Calculated properties

1. filled skutterudite SrFe4Sb12: PBEsol+DMFT at 600 K with a fixed double counting, paramagnetic paramagnet's gap by DMFT 0.0 eV, mass enhancement by DMFT 1.6, electronic heat capacity coefficient γ by DMFT, per formula unit 121.0 mJ/(mol K²), largest instantaneous local moment along one axis by DMFT 1.76 μB, paramagnet's largest lasting local moment along one axis by DMFT 0.7 μB; vs expt.: band gap = 0 eV (filled skutterudite, a metal, no gap), Sommerfeld coefficient = 87 mJ/(mol K²) (filled skutterudite, C/T extrapolated to 0 K)
2. rock-salt TiN, double counting: fixed, kelvin: 600: PBEsol+DMFT at 600 K with a fixed double counting, paramagnetic paramagnet's gap by DMFT 0.0 eV, mass enhancement by DMFT 1.2, electronic heat capacity coefficient γ by DMFT, per formula unit 2.3 mJ/(mol K²), paramagnet's largest lasting local moment along one axis by DMFT 0.1 μB, largest instantaneous local moment along one axis by DMFT 1.44 μB; vs expt.: TiN (Fm-3m): Sommerfeld coefficient = 2.5 mJ/(mol K²) (low-temperature specific heat); TiN (rock-salt (B1), Fm-3m): band gap = 0 eV (a metal, no gap)
3. CaNi3 [#166], double counting: fixed, kelvin: 600: PBEsol+DMFT at 600 K with a fixed double counting, paramagnetic paramagnet's gap by DMFT 0.0 eV, mass enhancement by DMFT 1.9, electronic heat capacity coefficient γ by DMFT, per formula unit 26.2 mJ/(mol K²), paramagnet's largest lasting local moment along one axis by DMFT 0.2 μB, largest instantaneous local moment along one axis by DMFT 0.98 μB; vs expt.: CaNi3 (R-3m): band gap = 0 eV (a metal, no gap), Sommerfeld coefficient = 36.28 mJ/(mol K²) (with spin fluctuations fitted by a separate term, at a low temperature, by heat-pulse relaxation calorimetry, on a single crystal)
4. orthorhombic MnP [#62], double counting: fixed, kelvin: 600: PBEsol+DMFT at 600 K with a fixed double counting, paramagnetic paramagnet's gap by DMFT 0.0 eV, mass enhancement by DMFT 2.3, electronic heat capacity coefficient γ by DMFT, per formula unit 14.0 mJ/(mol K²), paramagnet's largest lasting local moment along one axis by DMFT 1.1 μB, largest instantaneous local moment along one axis by DMFT 2.19 μB; vs expt.: MnP (Pnma): band gap = 0 eV (a metal, no gap), Sommerfeld coefficient = 8.3 mJ/(mol K²) (roughly)
5. LaNi4Cu [#191], double counting: fixed, kelvin: 600: PBEsol+DMFT at 600 K with a fixed double counting, paramagnetic paramagnet's gap by DMFT 0.0 eV, mass enhancement by DMFT 1.7, electronic heat capacity coefficient γ by DMFT, per formula unit 34.2 mJ/(mol K²), paramagnet's largest lasting local moment along one axis by DMFT 0.2 μB, largest instantaneous local moment along one axis by DMFT 1.02 μB; vs expt.: LaNi4Cu (Haucke compound, P6/mmm): band gap = 0 eV (a metal, no gap), Sommerfeld coefficient = 31.8 mJ/(mol K²) (polycrystal, low-temperature calorimetry)
6. NiTi3S6 [R-3]: PBEsol+DMFT at 600 K with a fixed double counting, paramagnetic paramagnet's gap by DMFT 0.0 eV, mass enhancement by DMFT 1.5, electronic heat capacity coefficient γ by DMFT, per formula unit 13.8 mJ/(mol K²), largest instantaneous local moment along one axis by DMFT 1.50 μB, paramagnet's largest lasting local moment along one axis by DMFT 0.3 μB; vs expt.: Ni0.3333TiS2 (alloy): band gap = 0 eV (a metal, no gap), Sommerfeld coefficient = 10 mJ/(mol K²)
7. SrRuO3 [#74], double counting: following, kelvin: 600: PBEsol+DMFT at 600 K, paramagnetic paramagnet's gap by DMFT 0.0 eV, mass enhancement by DMFT 2.6, electronic heat capacity coefficient γ by DMFT, per formula unit 37.4 mJ/(mol K²), paramagnet's largest lasting local moment along one axis by DMFT 1.2 μB, largest instantaneous local moment along one axis by DMFT 1.85 μB; vs expt.: SrRuO3 (Pnma): band gap = 0 eV (a metal, no gap), Sommerfeld coefficient = 33 mJ/(mol K²)
8. NaCo2O4 [#59], double counting: following, kelvin: 600: PBEsol+DMFT at 600 K, paramagnetic paramagnet's gap by DMFT 0.0 eV, mass enhancement by DMFT 1.8, electronic heat capacity coefficient γ by DMFT, per formula unit 26.1 mJ/(mol K²), paramagnet's largest lasting local moment along one axis by DMFT 0.5 μB, largest instantaneous local moment along one axis by DMFT 1.34 μB; vs expt.: NaCo2O4 (P63/mmc): Sommerfeld coefficient = 49.98 mJ/(mol K²) (approximate value)
9. Cr2GeC MAX phase, kelvin: 600: PBEsol+DMFT at 600 K, paramagnetic paramagnet's gap by DMFT 0.0 eV, mass enhancement by DMFT 1.8, electronic heat capacity coefficient γ by DMFT, per formula unit 17.4 mJ/(mol K²), lasting local moment by DMFT 0.7 μB, instantaneous local moment by DMFT 2.10 μB; vs expt.: Cr2GeC (Cr2AlC type, P63/mmc): band gap = 0 eV (a metal, no gap), Sommerfeld coefficient = 26.12 mJ/(mol K²) (specific heat)
10. orthorhombic CaVO3 [#62], double counting: following, kelvin: 600: PBEsol+DMFT at 600 K, paramagnetic paramagnet's gap by DMFT 0.0 eV, mass enhancement by DMFT 1.7, electronic heat capacity coefficient γ by DMFT, per formula unit 9.9 mJ/(mol K²), paramagnet's largest lasting local moment along one axis by DMFT 0.5 μB, largest instantaneous local moment along one axis by DMFT 1.57 μB; vs expt.: CaVO3 (Pnma): Sommerfeld coefficient = 9.25 mJ/(mol K²) (below 20 K, by heat-pulse calorimetry, on a polycrystal)
11. LiV2O4 [#227], double counting: following, kelvin: 600: PBEsol+DMFT at 600 K, paramagnetic paramagnet's gap by DMFT 0.0 eV, mass enhancement by DMFT 3.9, electronic heat capacity coefficient γ by DMFT, per formula unit 187.1 mJ/(mol K²), paramagnet's largest lasting local moment along one axis by DMFT 1.2 μB, largest instantaneous local moment along one axis by DMFT 1.78 μB; vs expt.: LiV2O4 (Fd-3m): Sommerfeld coefficient = 427 mJ/(mol K²) (extrapolated to 0 K, by heat-pulse calorimetry, on a polycrystal)
12. C15 CaNi2 [#227], double counting: fixed, kelvin: 600: PBEsol+DMFT at 600 K with a fixed double counting, paramagnetic paramagnet's gap by DMFT 0.0 eV, mass enhancement by DMFT 1.5, electronic heat capacity coefficient γ by DMFT, per formula unit 10.8 mJ/(mol K²), paramagnet's largest lasting local moment along one axis by DMFT 0.1 μB, largest instantaneous local moment along one axis by DMFT 0.95 μB; vs expt.: CaNi2 (Fd-3m): band gap = 0 eV (a metal, no gap), Sommerfeld coefficient = 18 mJ/(mol K²) (by relaxation calorimetry, on a single crystal)
13. cubic perovskite SrVO3, double counting: following, kelvin: 600: PBEsol+DMFT at 600 K, paramagnetic paramagnet's gap by DMFT 0.0 eV, mass enhancement by DMFT 1.7, electronic heat capacity coefficient γ by DMFT, per formula unit 7.8 mJ/(mol K²), paramagnet's largest lasting local moment along one axis by DMFT 0.4 μB, largest instantaneous local moment along one axis by DMFT 1.58 μB; vs expt.: SrVO3 (Pm-3m): Sommerfeld coefficient = 8.2 mJ/(mol K²) (from about 0.5 to 20 K, by heat-pulse calorimetry, on a polycrystal)
14. LiFeP [#129], double counting: fixed, kelvin: 600: PBEsol+DMFT at 600 K with a fixed double counting, paramagnetic paramagnet's gap by DMFT 0.0 eV, mass enhancement by DMFT 1.4, electronic heat capacity coefficient γ by DMFT, per formula unit 5.2 mJ/(mol K²), paramagnet's largest lasting local moment along one axis by DMFT 0.3 μB, largest instantaneous local moment along one axis by DMFT 1.69 μB; vs expt.: LiFeP (P4/nmm): Sommerfeld coefficient = 16.08 mJ/(mol K²) (at low temperatures, from the heat capacity above Tc, on a polycrystal)